First-principles data

PET-OMAD-S (machine-learned potential) gives Ru4GeSi3 (R3) a G_VRH of 86.12 GPa, a Young's modulus (Voigt–Reuss–Hill average) of 224.3 GPa, an elastic stiffness constant C11 of 322.8 GPa, an elastic stiffness constant C12 of 134.4 GPa, an elastic stiffness constant C13 of 113.9 GPa and an elastic stiffness constant C33 of 333.5 GPa.

r²SCAN+rVV10 gives monoclinic In2ZrI6 (P2_1/c) a reaction energy for release of solid iodine of 1.03 eV per I atom and a first-step mass loss due to I release of 58.6 %.

hybrid DFT (HSE06) predicts that oxide argyrodite Li6O(PO4)Br has a theoretical direct band gap of 7.06 eV.

PET-OMAD-S (machine-learned potential) predicts that cubic Sc4Se3N (Pm-3m) has a compression modulus of 103 GPa.

DFT (PBEsol) gives Si5Sn (R32) a ΔHf of 0.36 eV per atom.

DFT (r2SCAN) predicts that Li4BaP2 (R-3m) has a density of 2.80 g/cc, a decomposition energy ΔEd (compound minus competing phases) of -12 meV per atom and an energy of cohesion of 3.10 eV per atom.

HSE06 with spin-orbit coupling gives monoclinic Zr3Te2S2Cl4 (P2) a minimum direct gap minus fundamental gap from HSE06 with spin-orbit coupling of 0.05 eV and a HSE06 band gap reduction due to spin-orbit coupling of 0.05 eV.

DFT (r2SCAN) gives tetragonal LaFeNi8Cu4 (I4/mcm) a density of 8.49 g/cc, a decomposition energy ΔEd (compound minus competing phases) of 77 meV per atom, an energy of cohesion of 4.45 eV per atom and a D(EF) of 0.71 per eV per atom.

DFT (PBE) gives hexagonal CsVTe3 (P6_3/mmc) a theoretical band gap of 0.00 eV.

r²SCAN+D4 predicts that HgV2O6 (C2/m) has a density of 6.03 g/cc and a decomposition energy ΔEd (compound minus competing phases) of -15 meV per atom.

DFT (PBE) gives AlB2-type tantalum diboride a volume per atom of 9.2 Å³/atom. In experiments on TaB2 (P6/mmm), the volume is 8.98 Å³/atom (diffraction).

r²SCAN+U fit to orders, Monte Carlo predicts that CaFe11O16 (Pm) (transition: Curie) has a TC from Jij fitted to energies of spin configurations of 365 K.

PBEsol with the coupling to phonons gives cubic LiZrRuGe (F-43m) a linear specific heat coefficient of 22.19 mJ/(mol K²).

DFT (r2SCAN) gives CdHgSSe (R3m) a minimum optical phonon frequency ω_min at the Γ point (imaginary modes negative) of 25.03 cm^-1.

DFT (r2SCAN) predicts that trigonal ordered Mg0.25Zn0.75O (P3m1) has an average electron effective mass of 0.26 m₀.

DFT (r2SCAN) gives IrO2F2 (I41md) a decomposition energy ΔEd (compound minus competing phases) of 230 meV per atom.

PBEsol+D3(BJ) gives rock-salt sodium bromide (Fm-3m) (+2% biaxial strain in the (111) plane) a volume per atom of 24.9 Å³/atom. As measured, unstrained NaBr (Fm-3m) has a volume of 26.64 Å³/atom (diffraction).

DFT (r2SCAN) predicts that tetragonal YCoGa5 (P4/mmm) has a ΔHf of -0.45 eV per atom.

DFT (PBEsol) predicts that cubic cerium dioxide (at 6 GPa) has a static dielectric constant ε0 of 25.7. Experimentally, CeO2 (Fm-3m) at ambient pressure has a static permittivity of 23 (microwave dielectric resonator).

DFT (r2SCAN) gives trigonal Pd3Bi5Sb (P31m) a density of 10.73 g/cc, an energy of cohesion of 3.11 eV per atom and a D(EF) of 0.42 per eV per atom.

r²SCAN+rVV10 predicts that Zr3N2S2Cl2 (P-3m1) has a ΔHf of -2.05 eV per atom.

phonons alone in PBEsol, at 300 K gives tetragonal Pd5InSe (P4/mmm) an electron mean free path λ (300 K) of 9.6 nm.

r²SCAN+rVV10 predicts that α-germanium monotelluride (R3m) has a density of 6.12 g/cc and an energy of cohesion of 3.33 eV per atom. As measured, it has a density of 6.14 g/cm³ and a cohesive energy of 589 kJ/mol (heats of formation).

hybrid DFT (HSE06) gives cubic BaBrI (F-43m) (at 8 GPa) a theoretical Eg (direct) of 5.044 eV. Measurements on BaBrI (Pnma) at ambient pressure find a band gap of 5.58 eV (measured exciton peak).

LAK gives rhombohedral GaBAs2 (R3m) (-2.25% biaxial strain in the (0001) plane) a theoretical band gap of 0.68 eV.

hybrid DFT (HSE06) gives Ba2YPaO6 (Fm-3m) (at 2.5 GPa) a theoretical band gap of 5.55 eV.

DFT (r2SCAN) predicts that hexagonal Nb3B2S2 (P-6m2) has a density of 6.69 g/cc, an energy of cohesion of 6.31 eV per atom and a D(EF) of 0.448 per eV per atom.

DFT (r2SCAN) predicts that tetragonal lanthanum oxychloride has a maximum zone-center phonon frequency without the nonanalytic correction of 464 cm^-1, a frequency of the most intense Raman mode in the 120–400 cm⁻¹ range of 318 cm^-1, a Raman scattering efficiency of the strongest peak in the 120–400 cm⁻¹ range of 145.1 10⁻⁹ per cm and steradian, a combined scattering efficiency of all Raman peaks from 120 to 400 cm⁻¹ (longitudinal optical phonons omitted) of 259.0 10⁻⁹ per cm and steradian and a fraction of the full spectrum's integrated Raman intensity due to the strongest line from 120 to 400 cm⁻¹ of 33 %.

DFT (r2SCAN) gives cubic Tc2AlSi (Fm-3m) a density of 7.88 g/cc, a decomposition energy ΔEd (compound minus competing phases) of 196 meV per atom, an energy of cohesion of 5.56 eV per atom and a D(EF) of 0.79 per eV per atom.

r²SCAN+rVV10 predicts that orthorhombic Tl2VBr2Cl4 (Fmmm) has a largest local moment of 0.94 μ_B, a magnetisation μ0M of 0.00 T and an energy by which FM order is favored over the best competing order of -1 meV per magnetic atom.

DFT (r2SCAN) gives rhombohedral NaLa2Zn5I2 (R-3m) a density of 5.89 g/cc, an energy of cohesion of 2.64 eV per atom and a D(EF) of 0.209 per eV per atom.

hybrid DFT (HSE06) predicts that monoclinic KAgCd3S4 (Cm) has a theoretical band gap of 1.66 eV.